Computed values

| Crystal | Space group | System | Theory | Result | experimental value |
|---|---|---|---|---|---|
| Pt3Cu2Al3 | P4mm | substitutional Cd on the Cu site (CdCu) (next to 8 Al and 4 Pt), 1-in-8 replacement | DFT-r2SCAN | length of lattice vector a 3.964 Å; unit-cell edge length c 7.446 Å; average distance from the dopant site to its 12 nearest neighbors 2.841 Å; ΔV/V (per-atom volumes) 2.411 % | - |
| Pb2SO4F2 | C2/c | - | DFT-HSE06 | length of lattice vector a 14.40 Å; unit-cell parameter b 4.465 Å; unit-cell edge length c 8.697 Å | a = 14.242 Å (single crystal, single-crystal X-ray diffraction, on the paper's own axes) |
| Heusler Co2FeGa | - | - | optB88-vdW | length of lattice vector a 5.710 Å | a = 5.751 Å (powder X-ray diffraction) |
| D022 Pd3In | - | -3% equibiaxial strain in (001) | DFT-r2SCAN | length of lattice vector a 4.003 Å; unit-cell edge length c 7.899 Å; theoretical density 11.39 g/cm3; average nearest-neighbor distance ⟨d_NN⟩ 2.812 Å; distance from palladium to the closest atom in its first coordination shell 2.812 Å; longest Pd bond length in the first coordination shell 2.830 Å | unstrained Pd3In (I4/mmm): a = 4.1, c = 7.476 Å |
| Ga5AlP4As2 | P3m1 | under uniaxial strain of -1% in the [11-20] direction | DFT-HSE06 | length of lattice vector a 3.911 Å; unit-cell edge length c 19.52 Å; theoretical density 4.198 g/cm3; average nearest-neighbor distance ⟨d_NN⟩ 2.345 Å; distance from aluminum to the closest atom in its first coordination shell 2.397 Å; longest Al bond length in the first coordination shell 2.526 Å | - |
| SrCd2Sb2 | P-3m1 | - | PBE0 | length of lattice vector a 4.750 Å; unit-cell edge length c 7.878 Å | a = 4.709, c = 7.822 Å (diffraction) |
| HfSnS3Se | Cm | under uniaxial strain of -0.8% in the [010] direction | r²SCAN+D3(BJ) | length of lattice vector a 13.66 Å; unit-cell parameter b 3.638 Å; unit-cell edge length c 6.424 Å; theoretical density 5.542 g/cm3; average nearest-neighbor distance ⟨d_NN⟩ 2.554 Å; distance from selenium to the closest atom in its first coordination shell 2.669 Å | - |
| CoTiO3 | R-3 | - | r²SCAN0 | length of lattice vector a 5.042 Å; unit-cell edge length c 13.828 Å | a = 5.044, c = 13.961 Å (ilmenite) |
| Li6S2Se | I4/mmm | - | DFT-PBEsol | length of lattice vector a 4.089 Å; unit-cell edge length c 17.39 Å; theoretical density 2.110 g/cm3; average nearest-neighbor distance ⟨d_NN⟩ 2.493 Å; shortest interatomic distance 2.485 Å | - |
| YbB6 | Pm-3m | - | DFT-PBE | length of lattice vector a 4.121 Å | a = 4.13 Å (D2_1 (CaB6 type)) |
| GeSn8C | R3m | at p = 0.5 GPa | DFT-r2SCAN | length of lattice vector a 4.363 Å; unit-cell edge length c 54.34 Å; theoretical density 5.752 g/cm3; average nearest-neighbor distance ⟨d_NN⟩ 2.594 Å; distance from carbon to the closest atom in its first coordination shell 2.189 Å; longest C bond length in the first coordination shell 2.189 Å | - |
| C4H6N6O3 | C2/c | at p = 3 GPa | HSE06+D3 | length of lattice vector a 12.33 Å; unit-cell parameter b 8.832 Å; unit-cell edge length c 6.509 Å; theoretical density 1.950 g/cm3; average nearest-neighbor distance ⟨d_NN⟩ 1.144 Å; distance from carbon to the closest atom in its first coordination shell 1.288 Å | C4H6N6O3 (C2/c): a = 12.844, b = 8.919, c = 6.988 Å (100 K, X-ray diffraction, on the paper's own axes) |
| rock-salt UO | - | - | PBE+D3 | length of lattice vector a 4.824 Å | a = 4.92 Å (NaCl type, 298 K) |
| Ta2W2Ru | Fmmm | - | DFT-r2SCAN | length of lattice vector a 4.504 Å; unit-cell parameter b 4.505 Å; unit-cell edge length c 15.99 Å; theoretical density 17.01 g/cm3; average nearest-neighbor distance ⟨d_NN⟩ 2.742 Å; mean bond length at the Ru site for 8-fold coordination 2.752 Å | - |
| Mg3Zn2O5 | Immm | at 6 GPa | DFT-r2SCAN | length of lattice vector a 2.964 Å; unit-cell parameter b 4.182 Å; unit-cell edge length c 14.79 Å; theoretical density 5.138 g/cm3; average nearest-neighbor distance ⟨d_NN⟩ 2.076 Å; distance from zinc to the closest atom in its first coordination shell 2.091 Å | - |
| IrP2 | P21/c | substitutional Sb on the P site (SbP) (site 2 of 2), 3.12% Sb doping | DFT-r2SCAN | length of lattice vector a 5.802 Å; unit-cell parameter b 5.833 Å; unit-cell edge length c 5.895 Å; average distance from the dopant site to its 4 nearest neighbors 2.514 Å; ΔV/V (per-atom volumes) 1.378 % | - |